Formula & Space group & System & Theory & Result & experiment \\
\hline
LiHgP & F-43m & - & DFT-LDA & bulk elastic modulus 66 GPa & - \\
LaBi2O4Cl & P4/mmm & - & r2SCAN meta-GGA & ε_inf 5.25 & - \\
HfMo2B3 & Cmcm & - & r2SCAN meta-GGA & E_f -0.67 eV/atom & - \\
zinc-blende GaAs & F-43m & +2.4% uniaxial strain along [110], other dimensions held & DFT (PBEsol) & lowest zone-center optical phonon frequency (negative if imaginary) 251.7 cm⁻¹ & - \\
Ho2CuSb4 & Amm2 & - & r²SCAN+rVV10 & average volume per atom 26.6 Å³/atom & - \\
LiCu3HfS4 & R3m & - & r²SCAN+rVV10 & net magnetization 0.00 μ_B/atom & - \\
MgCN2 & C2/m & - & DFT-LDA & calculated band gap 3.55 eV & - \\
NiAlO2 & R-3m & - & r²SCAN+U & mass per unit volume 4.98 g/cm³; decomposition energy ΔEd (compound minus competing phases) 258 meV atom⁻¹; density of states at the Fermi level 0.21 per eV per atom & - \\
ZnNbF6 & Fm-3m & - & r2SCAN meta-GGA & calculated minimum vertical gap between the valence and conduction bands 0.76 eV & - \\
Na2O & Fm-3m & -2% uniaxial strain along [001] & DFT (PBE) & me* 0.33 m_e & - \\
AgCd & Pm-3m & - & r2SCAN meta-GGA & average volume per atom 18.7 Å³/atom & volume = 18.46 Å³/atom (diffraction) \\
AgAuS & Cmcm & - & HSE06 hybrid DFT & calculated minimum vertical gap between the valence and conduction bands 1.96 eV; calculated band-gap energy (incl. SOC) 1.14 eV & - \\
WZ-BP layer (thickness d = 20 µm, doping N = 7 × 10¹⁵ cm⁻³) & - & - & VASP (PBE) & V_(BR) 336 V; critical electric field strength Ecr 0.972 MV/cm; field required for an electron-initiated impact ionization coefficient of 10⁴/cm 1.13 MV/cm & - \\
Rb2PtS2 & Immm & - & HSE06 hybrid DFT & average volume per atom 26.6 Å³/atom & volume = 26.33 Å³/atom (diffraction) \\
CsK3I4 & Pm-3m & - & DFT (PBE) & bulk elastic modulus 10 GPa & - \\
Cs2BiSbO4 & C2 & - & r²SCAN+rVV10 & shear modulus μ 14 GPa; Young's modulus E 35 GPa & - \\